| Compound | Space group | System | measured | Method | Remark | Result |
|---|---|---|---|---|---|---|
| KNiTeO6 | P312, #149 | - | - | r²SCAN+rVV10 | - | net moment 0.11 μB/atom |
| Ta2AlC MAX phase | - | - | - | r2SCAN | - | net moment 0.00 μB/atom |
| Li3Lu3Te2O12 | R3, #146 | - | - | HSE06 | - | calculated band gap 5.06 eV |
| RhPtCuAl3 | P4mm | - | - | PBEsol | - | density of states within about 0.2 eV of the Fermi level 0.356 states/eV per atom; Drude plasma energy (mean over directions) 5.025 eV; Drude plasma energy (in the basal plane) 5.361 eV; Drude plasma energy (along c) 4.274 eV; resistivity times mean free path, ρλ (mean over directions) 12.37 10⁻¹⁶ Ω m²; resistivity times mean free path, ρλ (in the basal plane) 10.96 10⁻¹⁶ Ω m² |
| monoclinic Li2CO3 | - | - | optical gap 7.5 eV (roughly, between 7.1 and 7.6 eV by the onset's assumed shape, at 295 K, by reflection electron energy loss spectroscopy), density 2.1 g/cm³ (zabuyelite, single crystal, calculated from unit cell, X-ray density) | PBE0 | - | calculated least direct gap 8.21 eV; density 2.09 g/cm³; energy above competing phases -235 meV/atom |
| Ra3Ga3NbSi2O14 | P321, #150 | - | - | an optimally tuned hybrid (PBE-based) | - | tuned share of exact exchange at short range 24.9 %; spread of the Wannier function that it's tuned on 1.13 Å² |
| ullmannite-type PdSbS | - | - | - | PBEsol | - | density of states within about 0.4 eV of the Fermi level 0.406 states/eV per atom; shear modulus (Hill average) 38.70 GPa; Young's modulus (Hill average) 103.5 GPa; elastic constant C11 174.2 GPa; elastic constant C12 72.19 GPa; elastic constant C44 32.13 GPa |
| NaAuF2 | R-3m, #166 | - | - | r²SCAN+rVV10 | - | density 7.40 g/cm³; energy above competing phases 72 meV/atom; cohesive energy 3.57 eV/atom |
| LaScGe | I4/mmm, #139 | - | - | r2SCAN | - | bulk modulus 65 GPa |
| NiBe2 | I4/mmm | - | - | r2SCAN | - | density 5.01 g/cm³; cohesive energy 4.40 eV/atom; states at Fermi level 0.293 per eV per atom |
| NdPd2Ag5 | I4/mmm, #139 | - | - | PBEsol | - | density 10.62 g/cm³; states at Fermi level 0.20 per eV per atom |
| Ca5Ge3 | I4/mcm, #140 | - | volume 27.69 Å³/atom (diffraction) | r2SCAN | - | volume 27.4 Å³/atom |
| Ca2MgBiH4 | P4/mmm, #123 | - | - | PBE | - | volume 15.7 Å³/atom |
| LiScZnP2 | P3m1, #156 | - | - | r2SCAN | - | density 3.54 g/cm³; energy above competing phases 54 meV/atom; cohesive energy 3.79 eV/atom |
| PdSeO4 | C2/c, #15 | - | - | r²SCAN+rVV10 with independent particles and HSE06's gap, at long wavelengths | - | long-wave birefringence by independent particles 0.230; long-wave refractive index by independent particles 1.99 |
| NaMn7O12 | Im-3 | double counting: following, kelvin: 600 | - | PBEsol+DMFT at 600 K | - | magnetic ions' share of the states at the poorer edge of the gap by DMFT, taken as 0 if there is no gap or a wide band sets it 0.0 %; mean lasting moment of the Mn atoms by DMFT 3.6 μB |
| FeB-type TiSi | Pnma, #62 | [100]–[010] shear strain: +3.6% | - | PBEsol | - | density of states within about 0.2 eV of the Fermi level 0.318 states/eV per atom |
| BaTa2O6 | Pbam, #55 | - | BaTa2O6 (hexagonal, P6/mmm): density 7.65 g/cm³ (experimental density) | r2SCAN | - | density 7.93 g/cm³; energy above competing phases -47 meV/atom; cohesive energy 7.17 eV/atom |
| colquiriite-type LiSrFeF6 | - | - | - | r²SCAN+U | the magnetic order is undecided | net moment 0.00 μB/atom |
| ScPd2Ge2 | I4/mmm, #139 | element: Ge | - | PBEsol, harmonic | - | lowest optical phonon at Γ (negative if imaginary) by PBEsol 89 cm⁻¹; highest phonon at Γ without the LO shift by PBEsol 304 cm⁻¹; lowest phonon among the waves that double the cell (negative if imaginary) by PBEsol 29 cm⁻¹; most imaginary phonon (negative, or 0 if there is none) by PBEsol 0 cm⁻¹; top of the phonon spectrum by PBEsol 311 cm⁻¹; mean phonon frequency by PBEsol 151 cm⁻¹ |
| Hg3Te2I2 | R32, #155 | - | - | G0W0 from r²SCAN (with r²SCAN's spin-orbit coupling added) | - | calculated least direct gap by G0W0 with spin-orbit coupling 2.50 eV; calculated excess of the least direct gap over the band gap by G0W0 with spin-orbit coupling 0.00 eV |
| Al2PN | R3m, #160 | - | - | PET-OMAD-S (machine-learned potential) | - | bulk modulus 115 GPa |
| A15 Ta3Au | Pm-3n, #223 | - | - | PBEsol | - | density of states within about 0.2 eV of the Fermi level 1.392 states/eV per atom |
| LuCuSe2 | P-42_1m, #113 | - | - | r²SCAN+D4 | - | volume 21.8 Å³/atom |